Computed values

According to r2SCAN, V2WCr [Immm] has an energy above the convex hull of 54 meV per atom, a cohesive energy E$_c$ of 5.19 eV atom⁻¹, a density of states at the Fermi energy of 0.97 per eV per atom, a bare electronic specific heat coefficient γ of 9.12 mJ/(mol K²), a calculated density of 10.49 g/cm3 and a SOC-corrected formation energy of 0.012 eV atom⁻¹.
According to r2SCAN, IrRh [R-3m] has a wavenumber of the lowest-lying optical phonon at the Brillouin zone centre (negative if imaginary) of 128.9 cm^-1, an average linear thermal expansion coefficient at 300 K of 7.213 ×10⁻⁶ K⁻¹, a basal-plane linear expansion coefficient α$_⊥$ at 300 K of 6.697 ×10⁻⁶ K⁻¹, a linear thermal expansion coefficient parallel to the c axis at 300 K of 8.244 ×10⁻⁶ K⁻¹, an overall Grueneisen parameter (T = 300 K) of 2.479 and a heat capacity C$_p$ at 300 K of 49.76 J/(mol K).
At the r2SCAN level, cubic Rb$_2$GeF$_6$ [Fm-3m] shows a phonon entropy S$_{ph}$(50 K) of 45.0 J/(mol K), a phonon entropy S$_{ph}$(100 K) of 107.1 J/(mol K), a phonon entropy S$_{ph}$(200 K) of 202.5 J/(mol K), a phonon entropy S$_{ph}$(298 K) of 273.6 J/(mol K), a phonon entropy S$_{ph}$(600 K) of 415.8 J/(mol K) and a phonon entropy S$_{ph}$(1000 K) of 527.4 J/(mol K).
According to r²SCAN+rVV10, PaCe$_2$Tl$_3$S$_6$ [C2/m] has an energy above the convex hull of 95 meV per atom, a cohesive energy E$_c$ of 4.96 eV atom⁻¹, a density of states at the Fermi energy of 0.55 per eV per atom, a bare electronic specific heat coefficient γ of 15.7 mJ/(mol K²), a calculated density of 6.55 g/cm3 and a SOC-corrected formation energy of -1.495 eV atom⁻¹.
At the PET-MAD, harmonic, on a structure that the potential relaxed and DFT didn't level, Mg$_6$As [Pmmn] shows an ω$_{upper}$/ω$_{lower}$ of the lowest phonon gap (MLIP, 1 if none) of 1, a MLIP zero-point energy E$_{ZPE}$ of 34.2 meV per atom and a vibrational entropy at 298 K from a machine-learning potential of 214.2 J/(mol K).
According to PET-OMAD-S (machine-learned potential), Mg2FeH6 [Fm-3m] (at 20 GPa) has a wavenumber of the lowest-lying optical phonon at the Brillouin zone centre (negative if imaginary) of 304.7 cm^-1, an average linear thermal expansion coefficient at 300 K of 9.040 ×10⁻⁶ K⁻¹, an overall Grueneisen parameter (T = 300 K) of 1.471, a heat capacity C$_p$ at 300 K of 89.496 J/(mol K) and an entropy at 298.15 K of 64.089 J/(mol K). As measured, Mg2FeH6 (Fm-3m) at ambient pressure has a linear thermal expansion coefficient of 19.5 10⁻⁶/K (powder, 295 K, high-temperature X-ray diffraction).
According to r2SCAN, CdLiBO$_3$ [P-1] has a phonon entropy S$_{ph}$(50 K) of 9.0 J/(mol K), a phonon entropy S$_{ph}$(100 K) of 28.2 J/(mol K), a phonon entropy S$_{ph}$(200 K) of 69.0 J/(mol K), a phonon entropy S$_{ph}$(298 K) of 104.4 J/(mol K), a phonon entropy S$_{ph}$(600 K) of 184.8 J/(mol K) and a phonon entropy S$_{ph}$(1000 K) of 254.4 J/(mol K).
At the r2SCAN level, alpha-quartz BeF$_2$ shows a phonon entropy S$_{ph}$(50 K) of 4.5 J/(mol K), a phonon entropy S$_{ph}$(100 K) of 14.1 J/(mol K), a phonon entropy S$_{ph}$(200 K) of 33.9 J/(mol K), a phonon entropy S$_{ph}$(298 K) of 51.6 J/(mol K), a phonon entropy S$_{ph}$(600 K) of 92.4 J/(mol K) and a phonon entropy S$_{ph}$(1000 K) of 127.5 J/(mol K). Measurements on BeF2 (P3121) find a standard entropy of 53.35 J/(mol K) (quartz type, 298 K).
According to r²SCAN+rVV10, amorphous Al84Nb16 oxide (remark: a learned potential made the glass) has a vibrational entropy at 300 K of 1.67 k_B per atom and a zero point energy E$_{ZP}$ of 87.6 meV per atom.
At the r²SCAN+rVV10 level, Sn$_3$Ba$_2$S$_8$ [C2/m] shows a phonon entropy S$_{ph}$(50 K) of 57 J/(mol K), a phonon entropy S$_{ph}$(100 K) of 155 J/(mol K), a phonon entropy S$_{ph}$(200 K) of 320 J/(mol K), a phonon entropy S$_{ph}$(298 K) of 434 J/(mol K), a phonon entropy S$_{ph}$(600 K) of 651 J/(mol K) and a phonon entropy S$_{ph}$(1000 K) of 815 J/(mol K).
At the r2SCAN level, FeScSi [I4/mmm] shows an energy above the convex hull of 39 meV per atom, a cohesive energy E$_c$ of 5.02 eV atom⁻¹, a density of states at the Fermi energy of 0.62 per eV per atom, a bare electronic specific heat coefficient γ of 4.41 mJ/(mol K²) and a calculated density of 4.51 g/cm3.
At the PBEsol+DMFT level, PtCo3Al4 [Im-3m] shows a linear specific heat coefficient γ of 37.040 mJ/(mol K²).
According to r2SCAN, Co4PdPt3 [C2/m] has an energy above the convex hull of 69 meV per atom, a cohesive energy E$_c$ of 5.06 eV atom⁻¹, a density of states at the Fermi energy of 0.72 per eV per atom, a bare electronic specific heat coefficient γ of 13.60 mJ/(mol K²), a calculated density of 14.46 g/cm3 and a SOC-corrected formation energy of -0.049 eV atom⁻¹.
At the r2SCAN level, Pd$_6$MgSb$_2$ [C2/m] shows an energy above the convex hull of 46 meV per atom, a cohesive energy E$_c$ of 3.98 eV atom⁻¹, a density of states at the Fermi energy of 0.39 per eV per atom, a bare electronic specific heat coefficient γ of 8.28 mJ/(mol K²), a calculated density of 10.17 g/cm3 and a SOC-corrected formation energy of -0.479 eV atom⁻¹.
At the r2SCAN level, ZrAg5 [C2/m] shows an energy above the convex hull of 57 meV per atom, a cohesive energy E$_c$ of 3.32 eV atom⁻¹, a density of states at the Fermi energy of 0.46 per eV per atom, a bare electronic specific heat coefficient γ of 6.54 mJ/(mol K²) and a calculated density of 9.67 g/cm3.
At the r²SCAN+U+rVV10 level, Rb3MnCl5 [I4/mcm] shows a molar heat capacity at constant volume at 50 K of 119.7 J/(mol K), a molar heat capacity at constant volume at 100 K of 175.5 J/(mol K), a molar heat capacity at constant volume at 200 K of 207.0 J/(mol K), a molar heat capacity at constant volume at 298 K of 216.0 J/(mol K), a molar heat capacity at constant volume at 600 K of 222.3 J/(mol K) and a molar heat capacity at constant volume at 1000 K of 224.1 J/(mol K).